Li2SiO3 (Cmc21): calculated and measured properties

### Static dielectric constant
| source | value | notes |
|---|---|---|
| DFT (PBEsol) | 6.288 | calculated |
| r2SCAN+rVV10 | 6 | calculated |
| HSE06 hybrid DFT | 6.2 | calculated |
| DFT-LDA | 6.046 | calculated |
| r2SCAN meta-GGA | 6.045 | calculated |
| PBE0 | 6.2 | calculated |
| lab | 6.7 | 1 kHz to 10 MHz |

### Heat capacity at 300 K
| source | value | notes |
|---|---|---|
| DFT (PBEsol) | 100.4 J/(K mol Li2SiO3) | calculated |
| PET-OMAD-S (machine-learned potential) | 101.1 J/(K mol Li2SiO3) | calculated |
| lab | 99.1 J/(mol K) | heat capacity, 298 K |
| lab | 23.68 cal/(mol K) | heat capacity, 298 K |
| lab | 24.04 cal/(mol K) | heat capacity, 298 K |
| lab | 100.48 J/(mol K) | heat capacity, 298.15 K |

### Entropy at 300 K
| source | value | notes |
|---|---|---|
| DFT (PBEsol) | 79.8 J/(K mol Li2SiO3) | calculated |
| PET-OMAD-S (machine-learned potential) | 80.64 J/(K mol Li2SiO3) | calculated |
| lab | 79.8 J/(mol K) | standard entropy, 298.15 K, evaluated compilation |
| lab | 19.2 cal/(mol K) | standard entropy, single crystal, 298 K |
| lab | 19.08 cal/(mol K) | standard entropy, 298 K |
| lab | 76 J/(mol K) | standard entropy, orthorhombic |

### Formation energy
| source | value | notes |
|---|---|---|
| PBE0 | -2.642 eV/atom | calculated |
| vdW-DF-cx | -2.604 eV/atom | calculated |
| optB88-vdW | -2.742 eV/atom | calculated |
| HSE06 hybrid DFT | -2.634 eV/atom | calculated |
| DFT (PBEsol) | -2.616 eV/atom | calculated |
| HSEsol | -2.692 eV/atom | calculated |
| r2SCAN meta-GGA | -2.734 eV/atom | calculated |
| DFT (PBE) | -2.534 eV/atom | calculated |
| SevenNet-l3i5 (machine-learned potential) | -2.535 eV/atom | calculated |
| MS2 | -2.587 eV/atom | calculated |
| PBE+D3 | -2.617 eV/atom | calculated |
| SCAN | -2.762 eV/atom | calculated |
| PET-OMat (a learned potential that was trained on PBE), at its own relaxed structure and not DFT's | -2.548 eV/atom | calculated |
| DFT-LDA | -2.833 eV/atom | calculated |
| lab | -1648.1 kJ/mol, or -2.8469 eV/atom | formation enthalpy, 298 K |

### Volume
| source | value | notes |
|---|---|---|
| DFT (PBEsol) | 9.827 Å³/atom | calculated |
| PET-MAD-S 1.6+D3(BJ) (machine-learned potential) | 9.524 Å³/atom | calculated |
| optB86b-vdW | 9.9 Å³/atom | calculated |
| MACE-MPA-0 (machine-learned potential) | 10.24 Å³/atom | calculated |
| r2SCAN meta-GGA | 9.75 Å³/atom | calculated |
| SevenNet-0+D3(BJ) (machine-learned potential) | 9.765 Å³/atom | calculated |
| r2SCAN+D4 | 9.65 Å³/atom | calculated |
| HSE06+D3 | 9.38 Å³/atom | calculated |
| MS2 | 9.71 Å³/atom | calculated |
| SevenNet-l3i5 (machine-learned potential) | 10.22 Å³/atom | calculated |
| DFT (PBE) | 10.12 Å³/atom | calculated |
| DFT-LDA | 9.35 Å³/atom | calculated |
| PBE0 | 9.8 Å³/atom | calculated |
| HSE06 hybrid DFT | 9.8 Å³/atom | calculated |
| lab | 9.84 Å³/atom | diffraction |
| lab | 9.83 Å³/atom | 298 K, diffraction |

### Thermal expansion at 300 K
| source | value | notes |
|---|---|---|
| DFT (PBEsol) | 12.2 10⁻⁶/K | calculated |
| PET-OMAD-S (machine-learned potential) | 12.57 10⁻⁶/K | calculated |
| lab | 13 10⁻⁶/K | 293 to 573 K |

### Density
| source | value | notes |
|---|---|---|
| DFT (PBEsol) | 2.534 g/cm³ | calculated |
| DFT (PBE) | 2.46 g/cm³ | calculated |
| r2SCAN0 | 2.6 g/cm³ | calculated |
| r2SCAN+rVV10 | 2.58 g/cm³ | calculated |
| PBE0 | 2.54 g/cm³ | calculated |
| r2SCAN+D4 | 2.58 g/cm³ | calculated |
| HSE06 hybrid DFT | 2.54 g/cm³ | calculated |
| r2SCAN meta-GGA | 2.55 g/cm³ | calculated |
| DFT-LDA | 2.646 g/cm³ | calculated |
| r2SCANh | 2.57 g/cm³ | calculated |
| lab | 2.52 g/cm³ | 298 K |
| lab | 2530 kg/m³, or 2.53 g/cm³ | 298 K, theoretical density |
| lab | 2.54 g/cm³ | single crystal |